Computed values

Na3PO4 (space group P21/m) by a learned potential, harmonic, at constant volume, on a structure that the potential relaxed and DFT didn't → MLIP harmonic C_V(298 K) 145.6 J/(mol K); vs observed: Na3PO4 (tetragonal, P-421c): heat capacity 153.47 J/(mol K) (298 K)
ZrTaC2 (space group P4/mmm) by DFT (PBEsol) → 298.15 K entropy 73.48 J/(mol K)
HfOS (space group P213, No. 198) by DFT (PBEsol) → minimum optical phonon frequency ω_min at the Γ point (imaginary modes negative) 104.9 cm⁻¹, average linear thermal expansion coefficient at 300 K 5.058 ×10⁻⁶ K⁻¹, Gruneisen gamma at 300 K 1.018, isobaric heat capacity C_p at T = 300 K 62.16 J/(mol K), 298.15 K entropy 69.36 J/(mol K)
tetragonal BaMoO4, pressure: 3 GPa by DFT (PBEsol) → minimum optical phonon frequency ω_min at the Γ point (imaginary modes negative) 72.14 cm⁻¹, average linear thermal expansion coefficient at 300 K 9.398 ×10⁻⁶ K⁻¹, Gruneisen gamma at 300 K 1.052, isobaric heat capacity C_p at T = 300 K 116.76 J/(mol K), 298.15 K entropy 145.44 J/(mol K); vs observed: BaMoO4 (I41/a) at ambient pressure: linear thermal expansion coefficient 8.53 10⁻⁶/K (powder, 298 to 1273 K, high-temperature X-ray diffraction), heat capacity 114.7 J/(mol K) (298 K), standard entropy 34.5 cal/(mol K) (298 K)
NaLi3Te2 (space group Pn-3m, No. 224) by PET-OMAD-S (machine-learned potential) → average linear thermal expansion coefficient at 300 K 23.21 ×10⁻⁶ K⁻¹, Gruneisen gamma at 300 K 1.143, isobaric heat capacity C_p at T = 300 K 143.22 J/(mol K), 298.15 K entropy 211.68 J/(mol K)
CaCu5-type YCu5 (space group P6/mmm) by PET-OMAD-S (machine-learned potential) → minimum optical phonon frequency ω_min at the Γ point (imaginary modes negative) 39.57 cm⁻¹, average linear thermal expansion coefficient at 300 K 12.45 ×10⁻⁶ K⁻¹, Gruneisen gamma at 300 K 1.527, isobaric heat capacity C_p at T = 300 K 144.84 J/(mol K), 298.15 K entropy 213.78 J/(mol K)
Sb2SiO5 (space group P21/c, No. 14) by a learned potential, harmonic, on a structure that the potential relaxed and DFT didn't → upper-to-lower edge frequency ratio of the lowest phonon band gap (machine-learning potential, 1 if no gap) 1.01, ZPE (MLIP) 77.7 meV atom⁻¹, vibrational entropy at 298 K from a machine-learning potential 156.0 J/(mol K)
Nb3V (space group Fm-3m) by PET-OMAD-S (machine-learned potential) → average linear thermal expansion coefficient at 300 K 8.846 ×10⁻⁶ K⁻¹, Gruneisen gamma at 300 K 1.633, isobaric heat capacity C_p at T = 300 K 96.72 J/(mol K), 298.15 K entropy 143.32 J/(mol K)
HfB12 (space group Fm-3m, No. 225) by PET-MAD corrected by r2SCAN, by thermodynamic integration → heat of fusion by a potential corrected by DFT 540 kJ/mol, volume change on fusion from a machine-learning potential with DFT corrections 9.7 %, melting point 2225 K
RbYS2 (space group R-3m, No. 166) by DFT (PBEsol) → minimum optical phonon frequency ω_min at the Γ point (imaginary modes negative) 78.01 cm⁻¹, average linear thermal expansion coefficient at 300 K 14.39 ×10⁻⁶ K⁻¹, linear thermal expansion coefficient perpendicular to the c axis at 300 K 11.90 ×10⁻⁶ K⁻¹, CTE ∥ c at 300 K 19.36 ×10⁻⁶ K⁻¹, Gruneisen gamma at 300 K 1.362, isobaric heat capacity C_p at T = 300 K 95.60 J/(mol K)
Ba2Si (space group Pnma, No. 62) by PET-OMAD-S (machine-learned potential) → minimum optical phonon frequency ω_min at the Γ point (imaginary modes negative) 40.26 cm⁻¹, average linear thermal expansion coefficient at 300 K 18.64 ×10⁻⁶ K⁻¹, Gruneisen gamma at 300 K 1.157, isobaric heat capacity C_p at T = 300 K 74.31 J/(mol K), 298.15 K entropy 141.15 J/(mol K)
ErYbMg2 (space group P4/mmm, No. 123) by PBEsol, quasi-harmonic to first order, at constant pressure, with the electrons' part, if any → constant-pressure heat capacity at 300 K calculated with PBEsol 101.6 J/(mol K)